First-principles data

formula	space group	system	lab value	functional	remark	result
CsTa(PO4)2	P-3m1	-	-	DFT (r2SCAN)	-	ΔH<sub>f</sub> -2.7 eV per atom
Na2PbGeBr6	R3	-	-	r2SCAN+rVV10	-	electron band mass 0.79 m_e
AgGa<sub>3</sub>As<sub>2</sub>Se<sub>2</sub>	P-4m2, no. 115	-	-	DFT (r2SCAN)	-	lattice thermal conductivity κ<sub>a</sub> at 300 K from r2SCAN BTE calculations 3.05 W/mK; r2SCAN lattice thermal conductivity κ<sub>L</sub> in the b direction at 300 K from the phonon Boltzmann equation 3.05 W/mK; lattice thermal conductivity along [001] at 300 K obtained by solving the BTE with r2SCAN force constants 0.98 W/mK; κ-weighted median phonon MFP (r2SCAN, BTE, 300 K) 13.2 nm; average lattice thermal conductivity κ<sub>L</sub> at 300 K without isotope scattering (Boltzmann transport equation, r2SCAN) 2.39 W/mK; proportion of heat-carrying phonon scattering due to four-phonon interactions in an r2SCAN BTE calculation at 300 K 22.3 %
Gd<sub>3</sub>CmZr<sub>4</sub>O<sub>14</sub>	R-3m, no. 166	-	-	DFT (r2SCAN)	-	electron band mass 0.76 m_e
La<sub>2</sub>Y<sub>4</sub>Au<sub>4</sub>ZnAgIn<sub>6</sub>	Imm2, no. 44	-	-	hybrid DFT (HSE06)	-	ΔH<sub>f</sub> -0.7 eV per atom
CsYCdSe3	Cmcm	Zr on Y's site, in the growth that favours it most	-	r2SCAN+rVV10 with HSE06 band edges	-	defect formation energy with E<sub>F</sub> halfway between the VBM and CBM 0.49 eV
CaPtF<sub>6</sub> (calcium platinum fluoride)	P-31c, no. 163	-	-	DFT (r2SCAN)	-	ΔH<sub>f</sub> -2.6 eV per atom
Al<sub>6</sub>Ge<sub>5</sub> (aluminum germanide)	R-3c, no. 167	-	-	r2SCAN+SOC	The undoped crystal's own electrons and holes change the coefficient by 10 μV/K or more up to 10¹⁸ per cm³ at 600 K and up to 10¹⁹ at 900 K, and the second set's often at heavier doping and lower temperature too. Those values, of which some even have their sign reversed, hang on the gap, and on giving electrons and holes the same relaxation time. r2SCAN usually makes a gap too narrow. HSE06 gives these bands a gap of 0.78 eV	thermoelectric power of the undoped crystal parallel to the a axis at 600 K -129 μV/K; thermoelectric power of the undoped crystal parallel to the a axis at 900 K -104 μV/K; undoped c-axis Seebeck coefficient at 300 K -985 μV/K; undoped c-axis Seebeck coefficient at 600 K -419 μV/K; undoped c-axis Seebeck coefficient at 900 K -160 μV/K
LaYO<sub>2</sub> (lanthanum yttrium oxide)	R-3m, no. 166	electrons as charge carriers	-	r2SCAN+SOC	The undoped crystal's own electrons and holes change the coefficient by 10 μV/K or more up to 10²⁰ per cm³ at 300 K, up to 10²¹ at 600 K and up to 10²¹ at 900 K, and the second set's often at heavier doping and lower temperature too. Those values hang on the overlap, and on giving electrons and holes the same relaxation time. r2SCAN can close a real gap. HSE06 gives these bands no gap	maximum power factor per unit relaxation time (PF/τ) at 300 K 14 ×10¹⁰ W/(m K² s); maximum power factor per unit relaxation time (PF/τ) at 600 K 29 ×10¹⁰ W/(m K² s); maximum power factor per unit relaxation time (PF/τ) at 900 K 27 ×10¹⁰ W/(m K² s)
YPd3Ga4	P4/mmm	Si substituting for Ga, 1 in 16	-	hybrid DFT (HSE06)	-	ΔE<sub>sub</sub> 0.2 eV
Zr<sub>3</sub>S<sub>3</sub>Se<sub>2</sub>Te	P3m1, no. 156	-	-	r2SCAN+D3(BJ)	-	a 3.750 Å; c-axis length 18.39 Å; calculated density 4.860 g/cm³; mean nearest-neighbour distance 2.641 Å; minimum first-shell distance around Se 2.654 Å; longest Se bond length in the first coordination shell 2.700 Å
Au4In3Ga4	Immm	-	-	DFT (r2SCAN)	-	Fermi-level DOS including spin-orbit effects 0.33 per eV per atom
Rb4Ce3USe8	R-3m, No. 166	-	-	r2SCAN+rVV10	-	volume per atom 33 Å^3/atom
Fe<sub>6</sub>GaB<sub>2</sub> (iron gallium boride)	Immm, no. 71	-	-	DFT (r2SCAN)	-	slope of ln(magnetic moment) vs. ln(volume) 0.76
SrSnO<sub>3</sub> (strontium tin oxide)	P6<sub>3</sub>mc, no. 186	under 15 GPa	SrSnO3 (Pnma) at ambient pressure: volume = 13.13 Å³/atom (diffraction)	DFT (PBEsol)	-	volume per atom 13 Å^3/atom
1212-type TlBa<sub>2</sub>YCu<sub>2</sub>O<sub>7</sub>	-	-	-	DFT (r2SCAN)	-	electron band mass 1.00 m_e
intermetallic NbVMn<sub>2</sub>	Pmma, no. 51	-	-	DFT (r2SCAN)	-	bare intraband plasma frequency ħω_p 5.13 eV; lowest of the three principal unscreened plasma energies 4.45 eV; energy of the lowest-lying plasmon 11.25 eV; solar absorptance of an opaque sample 42 %; VLT (10 nm film) 23 %; energy width ΔE of the hyperbolic window 0.00 eV
NbRh<sub>3</sub>(110) (Pm-3m)/B<sub>6</sub>As(10-11) (R-3m) interface	-	-	-	r2SCAN+rVV10	-	shortest interfacial contact distance 2.13 Å; interface dipole -1.23 eV
intermetallic Hf<sub>2</sub>Pd<sub>3</sub>Zn<sub>2</sub>	C2/m, no. 12	-	-	DFT (r2SCAN)	-	elastic modulus c<sub>11</sub> 214 GPa; elastic modulus c<sub>12</sub> 116 GPa; elastic modulus c<sub>13</sub> 83.6 GPa; elastic modulus c<sub>22</sub> 250 GPa; elastic modulus c<sub>23</sub> 72.4 GPa; elastic modulus c<sub>33</sub> 205 GPa
Pb<sub>2</sub>Sc<sub>5</sub>Zr<sub>2</sub>N<sub>6</sub> (lead scandium zirconium nitride)	P6<sub>3</sub>/mmc, no. 194	-	-	r2SCAN+rVV10	-	calculated density 7.05 g/cm³; cohesive energy 6.31 eV per atom; density of states at the Fermi level 0.15 per eV per atom
Na6CoBr6Cl2	R-3m	-	-	r2SCAN+U+rVV10 shifted to the HSE06 gap	-	zero-frequency electronic refractive index 1.70; optical dielectric constant 2.88; index of refraction n for 589 nm light 1.73; Abbe number 35; direct absorption onset at α = 1 μm⁻¹ 4.41 eV; theoretical E<sub>onset</sub> − E<sub>g</sub> 0.45 eV
SrCrRhP<sub>2</sub> (strontium chromium rhodium phosphide)	I-4m2, no. 119	-	-	DFT (r2SCAN)	-	electric field gradient V<sub>zz</sub> at Sr -3.05 ×10²¹ V/m²; asymmetry parameter η of the Sr EFG tensor 0.00; absolute value of eQV_zz/h at the strontium nucleus 22.5 MHz; frequency of the uppermost Sr NQR line 3.75 MHz; electric field gradient V<sub>zz</sub> at Cr 1.99 ×10²¹ V/m²; asymmetry parameter η of the Cr EFG tensor 0.00
fergusonite LaNbO<sub>4</sub>	C2/c, no. 15	neutral La vacancy, at the La-rich extreme	-	DFT (r2SCAN)	-	E<sub>form</sub> 14.3 eV
alpha-Sm	-	-	-	DFT (r2SCAN)	-	N_5d(E<sub>F</sub>) of Sm in states/(eV·Sm atom) 0.96